{"compound": "SbAsO4", "space_group": "Pnma", "method": "DFT-r2SCAN", "static dielectric constant": 17.2}
{"compound": "Na2HgO2", "space_group": "I4/mmm, tetragonal", "system": "-1.5% isotropic strain within the (001) plane", "method": "PBE+D3", "electron effective mass [electron masses]": 0.53}
{"compound": "YCuAs2", "space_group": "P4/nmm, tetragonal", "method": "DFT-r2SCAN", "density [g/cm³]": 6.70, "energy above competing phases [meV/atom]": -23, "cohesive energy [eV/atom]": 4.37, "states at Fermi level [per eV per atom]": 0.21}
{"compound": "PrOBr", "space_group": "P4/nmm, tetragonal", "method": "DFT-PBE", "density [g/cm³]": 5.30, "energy above competing phases [meV/atom]": -110}
{"compound": "ZnSiP2", "space_group": "P-4m2", "method": "r²SCAN+rVV10", "formation energy [eV per atom]": -0.35, "observed": "ZnSiP2 (I-42d): formation enthalpy = -123.9 kJ/mol"}
{"compound": "Na2Ni3S4", "space_group": "Immm, orthorhombic", "method": "DFT-HSE06", "theoretical band gap [eV]": 1.60}
{"compound": "Hg3Te2Br2", "space_group": "R32, rhombohedral", "method": "optB86b-vdW", "formation energy [eV per atom]": -0.27}
{"compound": "KAlF4", "space_group": "I-4m2", "system": "(100) surface, 14.6 Å film", "method": "r²SCAN+rVV10", "surface ionization energy [eV]": 9.41}
{"compound": "NbOCl3", "space_group": "P-42_1m, tetragonal", "method": "r²SCAN+D4", "static dielectric constant": 6.4}
{"compound": "TiVC2", "space_group": "P4/mmm, tetragonal", "method": "DFT-PBEsol", "lowest optical phonon at the zone centre (negative if imaginary) [cm⁻¹]": 292.2, "resistivity from phonons at 300 K (in the basal plane) [μΩ cm]": 34.65, "resistivity from phonons at 300 K (along c) [μΩ cm]": 20.45, "electron-phonon coupling constant λ": 0.707, "electrons' mean free path at 300 K [nm]": 4.328}
{"compound": "sphalerite ZnTe", "system": "uniaxially strained by -4.5% along [110]", "method": "DFT-PBE", "lowest optical phonon at the zone centre (negative if imaginary) [cm⁻¹]": 170.1}
{"compound": "Ag2CdGeSeS3", "space_group": "Pmn2_1, orthorhombic", "method": "DFT-r2SCAN", "energy given off on taking up O2 [eV per molecule]": 4.50, "mass that the first step takes up as O2 [%]": 1.1}
{"compound": "PtSnO2", "space_group": "R-3m, rhombohedral", "method": "DFT (LDA)", "remark": "doubtful: it includes the strain energy of another functional's geometry", "formation energy [eV per atom]": -0.86}
{"compound": "Fe3V5O12", "space_group": "R3", "method": "r²SCAN+U", "density [g/cm³]": 5.02, "energy above competing phases [meV/atom]": 13}
{"compound": "YAlF6", "space_group": "Fm-3m, cubic", "system": "without spin polarization", "method": "DFT-PBE", "theoretical band gap [eV]": 7.35}
{"compound": "Na2HgS2", "space_group": "I4/mmm, tetragonal", "method": "PBEsol+D3", "electron effective mass [electron masses]": 0.34}
{"compound": "AgMnRuBr6", "space_group": "P312, trigonal", "method": "r²SCAN+U+rVV10", "density [g/cm³]": 5.13, "energy above competing phases [meV/atom]": 26}
{"compound": "tetragonal BiOBr", "space_group": "P4/nmm, tetragonal", "system": "(001) slab", "method": "band alignment in G0W0 (on r²SCAN's bands)", "surface ionisation energy by G0W0 [eV]": 8.34, "surface electron affinity by G0W0 at the most stable face [eV]": 4.83, "observed": "BiOBr (P4/nmm): surface ionisation energy = 5.94 eV (as-prepared powder, UPS)"}
{"compound": "LaBr", "space_group": "P6_3/mmc, hexagonal", "method": "r²SCAN+rVV10", "formation energy [eV per atom]": -1.60}
{"compound": "Rb2PbF6", "space_group": "P-3m1, trigonal", "method": "DFT-r2SCAN", "density [g/cm³]": 5.20, "cohesive energy [eV/atom]": 3.70}
{"compound": "ScCo2Be3", "space_group": "P6/mmm, hexagonal", "method": "DFT-r2SCAN", "largest atomic moment [μB]": 0.99, "magnetisation [T]": 0.00, "size of the spin polarisation at Fermi level [%]": 0.0, "lead of parallel spins over the best other order [meV per magnetic atom]": -12}
{"compound": "Cu2HgSiSe4", "space_group": "I-4, tetragonal", "method": "PET-MAD-S 1.6 (machine-learned potential)", "lowest optical phonon at the zone centre (negative if imaginary) [cm⁻¹]": 37.30}
{"compound": "In2O3", "space_group": "Pbcn, orthorhombic", "method": "DFT-r2SCAN", "density [g/cm³]": 7.47, "energy above competing phases [meV/atom]": 39, "cohesive energy [eV/atom]": 4.48, "observed": "In2O3 (Ia-3): density = 7.2 g/cm³; In2O3 (cubic, Ia-3): cohesive energy = 4.4626 eV per atom (0 K)"}
{"compound": "diamond (C)", "system": "-0.8% isotropic strain within the (001) plane", "method": "DFT-PBEsol", "hole mass (harmonic mean over directions) [m_e]": 0.337, "energy relative to the unstrained cell [meV/atom]": 3.614, "mean in-plane stress, positive in tension [GPa]": -9.717, "observed": "C (diamond, Fd-3m): hole mass = 1.1 m_e (single crystal, 1e+16 carriers per cm³, 300 K, type IIb, p-type, optical)"}
{"compound": "MoS2", "space_group": "P-3m1, trigonal", "method": "DFT-PBE", "density [g/cm³]": 4.30, "energy above competing phases [meV/atom]": 278, "cohesive energy [eV/atom]": 4.76, "states at Fermi level [per eV per atom]": 0.45, "observed": "MoS2 (hexagonal, molybdenite, P63/mmc): density = 5.06 g/cm³ (288 K); MoS2 (molybdenite-2H, P63/mmc): cohesive energy = 1488.1 kJ/mol (298 K, enthalpy of atomisation from thermochemical data)"}
{"compound": "CuPt-ordered In0.5Ga0.5P", "method": "DFT (LDA)", "electron effective mass [electron masses]": 0.07, "observed": "In0.5Ga0.5P (partially ordered, R3m): electron mass = 0.08 m_e (film, from linear shift of interface free-electron to acceptor line in GaAs/In0.5Ga0.5P heterostructure, magneto-photoluminescence)"}
{"compound": "Ac3Ir", "space_group": "C2/m, monoclinic", "method": "PBEsol with the coupling to phonons", "Sommerfeld coefficient γ [mJ/(mol K²)]": 18.10}
{"compound": "ErBr3", "space_group": "R-3, rhombohedral", "method": "optB86b-vdW", "remark": "4f moments left out", "magnetic moment [μB per atom]": 0.00}
{"compound": "Zr2CAs", "space_group": "R-3m, rhombohedral", "method": "DFT-r2SCAN", "density [g/cm³]": 6.76, "energy above competing phases [meV/atom]": 61, "cohesive energy [eV/atom]": 6.57, "states at Fermi level [per eV per atom]": 0.46}
{"compound": "BiSb3Se4Te2", "space_group": "Pm", "system": "sheet, 1 layer", "method": "SevenNet-l3i5+D3(BJ) (machine-learned potential)", "cleavage energy [J/m²]": 0.41}
{"compound": "BaP4", "space_group": "I-4m2, tetragonal", "method": "r²SCAN+rVV10", "theoretical band gap [eV]": 0.34}
{"compound": "marcasite FeS2", "system": "uniaxially strained by -1.5% along [001]", "method": "PET-OMAD-S+D3(BJ) (machine-learned potential)", "mean lattice thermal conductivity at 300 K [W/(m K)]": 73.58, "mean lattice thermal conductivity at 300 K with a single isotope of each element [W/(m K)]": 78.76, "observed": "unstrained FeS2 (Pa-3): thermal conductivity = 47.8 W/(m K) (single crystal, 295 K)"}